Simulation summary

rhombohedral CsLaNF [R3m, rhombohedral], (11-20) facet, slab thickness = 3.9 Å
functional: GGA-PBE
surface ionization energy: 2.19 eV

cubic Na8SO3 [Pm-3m, cubic]
functional: GGA-PBEsol
volume: 16.3 Å³ per atom

tr3-calcium disilicide
functional: PET-OMat-S (machine-learned potential)
volume: 22.6 Å³ per atom
expt.: CaSi2 (P-3m1): volume = 22.25 Å³/atom (diffraction)

rhombohedral CuNbCl6 [R-3, rhombohedral]
functional: r²SCAN
net moment: 0.00 μB per atom

alpha-tungsten
functional: GGA-PBEsol
volume: 15.7 Å³ per atom
expt.: volume = 15.85 Å³/atom (diffraction)

CeMnGe [P4/nmm]
functional: r²SCAN
largest atomic moment: 3.80 μB
magnetisation: 0.00 T
size of the spin polarisation at Fermi level: 0.0 %
lead of parallel spins over the best other order: -121 meV per magnetic atom
expt.: ordered moment = 2.3 μB (for Mn, 295 K, neutron powder diffraction)

hexagonal HfPdGe [P-62m, hexagonal]
functional: GGA-PBEsol
phonon-limited resistivity at 300 K along the best direction: 101.27 μΩ cm
ratio of the highest to the lowest resistivity by direction: 1.81
phonon-limited resistivity at 77 K by Ziman's formula: 27.55 μΩ cm
rise of the phonon-limited resistivity with temperature at 300 K: 0.35 % per K
Drude lifetime of the electrons at 300 K: 14.8 fs
plasma energy in PBEsol: 1.51 eV

cubic sodium magnesium hydride
functional: HSE
computed band gap: 3.78 eV

tetragonal Fe3Co4RhB2 [P4/mbm, tetragonal]
functional: GGA-PBE
density: 8.22 g/cm³
energy above competing phases: 65 meV/atom
cohesive energy: 5.44 eV/atom
states at Fermi level: 0.38 per eV per atom

monoclinic beryllium sulfate (BeSO4) [Cc, monoclinic]
functional: r²SCAN
computed band gap: 7.65 eV

tetragonal NiPtCu2 [I4/mmm, tetragonal]
functional: r²SCAN
elastic constant C33: 249.0 GPa
elastic constant C44: 87.40 GPa
Drude plasma energy (mean over directions): 6.008 eV
Drude plasma energy (in the basal plane): 6.278 eV
Drude plasma energy (along c): 5.427 eV
resistivity times mean free path, ρλ (mean over directions): 7.425 10⁻¹⁶ Ω m²

trigonal Pb3SnS3I2 [P3m1, trigonal]
functional: r2SCAN+rVV10
net moment: 0.00 μB per atom

YZn2In [Fm-3m]
functional: r²SCAN
net moment: 0.00 μB per atom

tetragonal CsIF [I4/mmm, tetragonal]
functional: the RPA on the volume (on PBEsol's orbitals)
volume by the RPA: 33.47 Å³ per atom

hexagonal Ba3Hf3O6(BO3)2 [P-62m, hexagonal]
functional: GGA-PBE
density: 6.62 g/cm³
energy above competing phases: 13 meV/atom
cohesive energy: 6.87 eV/atom

beta-silicon carbide
functional: GW (G₀W₀@PBE)
computed smallest direct gap: 5.634 eV
expt.: smallest direct gap = 6.0 eV (3C, 298 K)

cubic BAs [F-43m]
functional: GGA-PBEsol
Poisson's ratio (Hill average): 0.148
Vickers hardness (empirical estimate): 19.48 GPa
longitudinal speed of sound in a polycrystal: 7.713 km/s
transverse speed of sound in a polycrystal: 4.957 km/s
elastic Debye temperature: 679.7 K
expt.: Poisson's ratio = 0.22 (cubic), Knoop hardness = 19 GPa, Debye temperature = 800 K (zincblende)

tetragonal KCuWS4 [I-4, tetragonal]
functional: HSE
computed least direct gap: 2.91 eV

cubic antiperovskite Ca3NSb, biaxial ε_∥ = -1%, (111) plane
functional: PET-OMAD-S (machine-learned potential)
energy relative to the unstrained cell: 2.073 meV/atom
mean in-plane stress, positive in tension: -1.514 GPa

wurtzite aluminum nitride, -1.5% [1-100] uniaxial strain
functional: MEAM (force field)
energy relative to the unstrained cell: 1.318 meV/atom
uniaxial stress, positive in tension: -2.562 GPa

rhombohedral Na2Ni3S4 [R-3m, rhombohedral]
functional: r²SCAN
energy of formation: -0.74 eV per atom

AgZnP [F-43m]
functional: PET-MAD-S 1.6 (machine-learned potential)
lowest optical phonon at the zone centre (negative if imaginary): 116.1 cm⁻¹

monoclinic Ta2Nb2CN3 [Cm, monoclinic]
functional: GGA-PBE
computed band gap: 0.00 eV

tetragonal MgZn2O3 [I4/mmm, tetragonal], -2.25% strain along the [001] axis, no transverse cell relaxation
functional: MS2
mean electron mass: 0.24 electron masses

Ge: germanium with 2 C and 1 N added, and 4 Ge removed, in charge state −1, structure 7f9fb6
functional: r²SCAN
energy from the start: -0.64 eV

orthorhombic Gd2UO6 [Immm, orthorhombic]
functional: r²SCAN
net moment: 0.00 μB per atom

tetragonal ordered Mg0.5Zn0.5Te [P-4m2, tetragonal], biaxial ε_∥ = -0.5%, (001) plane
functional: PBE+D3
computed band gap: 1.51 eV

cubic ordered Al0.75In0.25Sb [P-43m, cubic]
functional: PET-OMAD-S (machine-learned potential)
bulk modulus: 49 GPa

LiGa [Fd-3m], -3% biaxial strain in the (001) plane, other dimensions held
functional: GGA-PBEsol
remark: doubtful
density of states within about 0.2 eV of the Fermi level: 0.108 states/eV per atom
Drude plasma energy (mean over directions): 2.784 eV
Drude plasma energy (in the basal plane): 2.701 eV

Nb4CoGe3 [I4/mcm]
functional: r²SCAN
remark: the magnetic order is undecided
net moment: 0.00 μB per atom

orthorhombic Hf2Co7 [Fmmm, orthorhombic]
functional: r²SCAN
density: 11.05 g/cm³
cohesive energy: 5.29 eV/atom
states at Fermi level: 0.92 per eV per atom

tetragonal TlPb4CuTe5 [I-4, tetragonal]
functional: r²SCAN
electron mass in the lightest direction: 0.18 mₑ
electron mass in the heaviest direction: 0.29 mₑ
density-of-states mass of the electrons: 0.611 mₑ
electrons' distance to the next band at their edge: 0.41 eV
hole mass in the lightest direction: 0.488 mₑ
hole mass in the heaviest direction: 0.772 mₑ